Measured properties

compound & method & Néel temperature [K] \\
\hline
Tb4FeGa12 (Im-3m, of the Tb moments, from the magnetic susceptibility's maximum, on a flux-grown sample, for Tb) & experiment & 26 \\
GdH2 (Fm-3m) & experiment & 21 \\
Nd2CuO4 (I4/mmm, of the Cu moments, by neutron scattering, for Cu) & experiment & 276 \\
Ca3Co2O6 (R-3c, by neutron diffraction, on a single crystal) & experiment & 25 \\